First-principles data

When MnHfBr₆ [#148] is calculated with HSE06 hybrid DFT, the lowest q = 0 optical phonon frequency ν_opt (minus sign if imaginary) is 55.58 cm^-1.
When Rb₃Mn₂GeBr₉ [#164] is calculated with r²SCAN+U+rVV10 shifted to the HSE06 gap, the energy at which direct absorption first reaches 1 per micrometre is 3.55 eV, the calculated absorption onset energy minus bandgap is 0.52 eV, the energy at which direct absorption first reaches 10 per micrometre is 3.64 eV, the absorption coefficient at 589 nm from direct transitions is 0.00 per μm and the limiting efficiency of a 0.5-micrometre-thick solar cell based on the direct absorption spectrum is 0.9 %.
We ran r2SCAN meta-GGA on LiNi₃ [#44] and found that its shear modulus is 64 GPa and its elastic modulus (E) is 168 GPa.
We ran HSE06 with spin–orbit coupling on conduction-band electrons in Ca₂BN₂H [#62] and found that its peak relaxation-time-normalized power factor at 300 K is 11 ×10¹⁰ W/(m K² s), its peak relaxation-time-normalized power factor at 600 K is 26 ×10¹⁰ W/(m K² s) and its peak relaxation-time-normalized power factor at 900 K is 37 ×10¹⁰ W/(m K² s).
We ran r2SCAN meta-GGA on Bi₈NiAl₇(BO₃)₁₆ (100) [#5] (remark: perhaps lowered by a distortion) and found that its surface energy γ is 0.94 J/m².
We ran r2SCAN meta-GGA on CaLaAgAu [#216] and found that its closest Ca–Ag contact distance is 3.22 Å, its closest La–Ag contact distance is 3.22 Å and its closest La–Au contact distance is 3.22 Å.
We ran r²SCAN+rVV10 with HSE06 band edges on a Ti interstitial (Tiᵢ) in 1T-TiS₂ [#164] (in the growth limit that most favours this defect) (remark: further charges may be stable; Its formation energy is below zero at every Fermi level, so either the crystal takes up this defect in bulk, or a competing phase that would limit it isn't listed) and found that its E_form at the VBM (q = +4) is -2.95 eV, its E_form at the VBM (q = +3) is -2.36 eV, its E_form at the VBM (q = +2) is -1.76 eV, its E_form at the VBM (q = +1) is -1.15 eV and its E_form at the VBM (q = 0) is -0.53 eV.
We ran r2SCAN meta-GGA on LaYSc₂ [#225] and found that its atomic volume is 29.9 Å³/atom.
When YMgPtAg [#216] is calculated with r2SCAN meta-GGA, the λ_dip (reflectance) is 420 nm and the R at the reflectance dip is 29 %.
When Sr₂PtCu [#194] is calculated with HSE06 hybrid DFT, the calculated E_gap is 0.00 eV.
When BaLa₂(Te₃O₈)(TeO₃)₂ [#15] is calculated with r2SCAN meta-GGA, the conduction-band effective mass is 4.10 m0.
We ran r²SCAN+rVV10 on Ag₂Te₃ [#71] and found that its L* value is 86, its CIELAB a* is -3, its color parameter b* is 12 and its chroma in the CIE L*a*b* colour space is 12.
As measured, AgSbO3 (Fd-3m) has a band gap of 2.3 eV (powder, spectroscopic ellipsometry). When ilmenite-type AgSbO₃ is calculated with HSE06 hybrid DFT, the calculated minimum direct energy gap is 1.83 eV.
When PbGeSi [#164] (under biaxial strain of -2.4% in the (0001) plane) is calculated with r2SCAN meta-GGA, the atomic volume is 26.5 Å³/atom.
We ran r²SCAN+U on USnCl6 [P-31c] and found that its conduction-band effective mass is 11.00 m0.
When NbRuRhPt [#47] is calculated with r2SCAN meta-GGA, the number of 4d electrons per niobium atom in filled states is 4.0, the centroid of the occupied Nb 4d PDOS (EF = 0) is -3.33 eV, the number of 4d electrons per ruthenium atom in filled states is 7.3, the centroid of the occupied Ru 4d PDOS (EF = 0) is -2.62 eV, the number of 4d electrons per rhodium atom in filled states is 8.2 and the centroid of the occupied Rh 4d PDOS (EF = 0) is -3.12 eV.